Computed values

GAM run on Co9 Cu1 Pd2 (#71) finished: theoretical E_g = 0.0 eV
DFT (r2SCAN) run on Al1 F1 Na1 O4 P1 (#15) finished: r.m.s. amplitude of vibration of sodium parallel to the a axis at 298 K = 0.122 Å, rms vibrational amplitude of Na in the b direction at 298 K = 0.074 Å, u_rms of Na along c at 298 K = 0.176 Å, r.m.s. amplitude of vibration of aluminum parallel to the a axis at 298 K = 0.064 Å, rms vibrational amplitude of Al in the b direction at 298 K = 0.062 Å, u_rms of Al along c at 298 K = 0.059 Å
DFT (r2SCAN) run on Co1 O6 Pt3 (#65) (remark: not the ground state; without LO-TO splitting) finished: ω_max(Γ) = 738 cm-1
DFT (r2SCAN) run on Ba5 O4 (#87) finished: shear modulus = 28 GPa, Young's modulus E = 72 GPa
r2SCAN+rVV10 with HSE06 band edges run on zinc-blende magnesium telluride, I_Te defect finished: unpaired electron number in the q = +1 state = 0.00, unpaired electron number in the q = 0 state = 1, unpaired electron number in the q = -1 state = 0.00
DFT (r2SCAN) run on Cr₃Ru on an a-Al₂O₃ substrate (remark: a learned potential made the glass; this method failed a lab check: effective work function on HfO₂) finished: effective work function (EWF) = 4.141 eV
PET-OMat-S (machine-learned potential) run on In1 N2 Sc1 (#113), periodic 2/2 multilayer finished: volume per atom = 16 Å³ per atom
DFT (PBEsol) run on barium zirconate (#140), Te_Zr defect, 1 out of 8 finished: energy of substitution = 8.0 eV
hybrid DFT (HSE06) run on Hf15 O32 Si1 (#1) finished: theoretical E_g^SOC = 5.80 eV
r2SCAN+rVV10 run on As2 K2 Pd1 (#63) finished: volume per atom = 27 Å³ per atom
DFT (r2SCAN) run on aluminum niobate (#13), temperature: 300 finished: lattice thermal conductivity along the most conductive direction at 300 K (BTE, r2SCAN) = 12.79 W/mK, direction-averaged phonon thermal conductivity of the isotopically pure crystal at 300 K from the Boltzmann transport equation with r2SCAN = 10.14 W/mK, four-phonon scattering fraction for heat-carrying modes at 300 K from the Boltzmann transport equation with r2SCAN = 3.6 %, Λ at κ_cum/κ_L = 0.5 (r2SCAN phonon BTE, 300 K) = 27.5 nm, a-axis lattice thermal conductivity at 300 K (r2SCAN, phonon BTE) = 11.27 W/mK, lattice contribution to the thermal conductivity along b at 300 K (Boltzmann transport, r2SCAN meta-GGA) = 6.80 W/mK; vs measured: AlNbO4 (C2/m): thermal conductivity 2 W/(m K) (polycrystal, 90.6% dense, 298 K, laser flash with DSC heat capacity)
DFT (r2SCAN) run on In1 Ir2 Y5 (#140) finished: total spin magnetic moment with spin-orbit coupling = 0.42 μB per formula unit
DFT (PBEsol) run on scheelite-type calcium molybdate, +1.5% uniaxial deformation along [110] finished: E(ε) − E(0) = 0.849 meV per atom, σ (uniaxial, tension positive) = 1.410 GPa
DFT (r2SCAN) run on Mg8 Pd6 Sc1 (#148) finished: color coordinate L* = 84, a* (CIELAB colour) = 4, CIELAB b* = 11, CIELAB chroma = 12
r2SCAN+U run on weberite-type Ag2MgCrF7 (Imma) finished: enthalpy of formation = -2.6 eV atom⁻¹
HISS run on C2 Cr1 Ta1(110) (#123), 6.5 Å slab (remark: doubtful: it includes the strain energy of another functional's geometry) finished: surface energy = 2.3 J/m^2
DFT (r2SCAN) run on Cr1 Ir1 V4 (#65) finished: shear modulus = 112 GPa, Young's modulus E = 281 GPa, Poisson ratio (ν) = 0.25, ρ = 9.51 g cm⁻³, bulk modulus of elasticity = 187 GPa, universal anisotropic index = 0.12
r2SCAN+U+rVV10 run on As1 In1 Mn1 O5 (#1) finished: volume per atom = 13 Å³ per atom
DFT-LDA run on C5 Fe1 O5 (#15), +1% biaxial strain parallel to (001) finished: theoretical E_g = 3.7 eV
DFT-LDA run on tin triphosphide (#25), constrained to the SnAs₃ lattice finished: min. optical phonon freq. at Γ (imag. as negative) = -264.8 cm-1
DFT (PBEsol) run on calcium oxide finished: volume per atom = 14 Å³ per atom; vs measured: volume 13.94 Å³/atom (298 K, diffraction)
DFT (r2SCAN) run on Co1 Ni4 W1 (#12) finished: shear modulus = 104 GPa, Young's modulus E = 274 GPa, Poisson ratio (ν) = 0.32, ρ = 11.7 g cm⁻³, bulk modulus of elasticity = 247 GPa, universal anisotropic index = 1.6
r2SCAN+rVV10 with HSE06 band edges run on barium stannate (100) (Pm3̄m)/copper niobium selenide (100) (P4̄3m) heterostructure finished: valence band step from Cu₃NbSe₄ to BaSnO₃ = -0.609 eV, conduction band step from Cu₃NbSe₄ to BaSnO₃ = -0.173 eV
DFT (PBEsol) run on TiCoCu (Cmcm) finished: Θ_D (elastic) = 419.7 K
hybrid DFT (HSE06) run on Ag1 Sn1 Tm1 (#186) finished: intrinsic a-axis thermopower at 300 K = -11 uV/K, intrinsic a-axis thermopower at 600 K = -22 uV/K, intrinsic a-axis thermopower at 900 K = -29 uV/K, Seebeck coefficient S_c of the undoped material at 300 K = -10 uV/K, Seebeck coefficient S_c of the undoped material at 600 K = -18 uV/K, Seebeck coefficient S_c of the undoped material at 900 K = -23 uV/K
DFT (PBEsol) run on Co2 In2 Pd3 (#12), +1.5% biaxial strain parallel to (100) finished: magnetic moment per atom = 0.5 μB/atom
DFT (r2SCAN) run on NaYP2O7 (P21) finished: theoretical electronic band gap E_g in the nonpolar reference state = 5.70 eV
DFT (r2SCAN) run on Au1 S3 Sn1 Y1 (#63) (remark: has imaginary modes; without LO-TO splitting) finished: ω_max(Γ) = 347 cm-1
r2SCAN+rVV10 run on Ba1 Sn1 Te4 Tl2 (#121) finished: m* of holes parallel to the (001) plane = 0.31 m0, m*_h,∥c = 2.4 m0
DFT (r2SCAN) run on In3 La1 Rh1 (#62) finished: ρ × λ (worst axis) = 39.9 ×10⁻¹⁶ Ω m²
DFT (r2SCAN) run on hexagonal-diamond Ge (P63/mmc) finished: min. optical phonon freq. at Γ (imag. as negative) = 58.53 cm-1
DFT-LDA run on Cu1 Ir4 Ni1 (#156) finished: enthalpy of formation = 0.1 eV atom⁻¹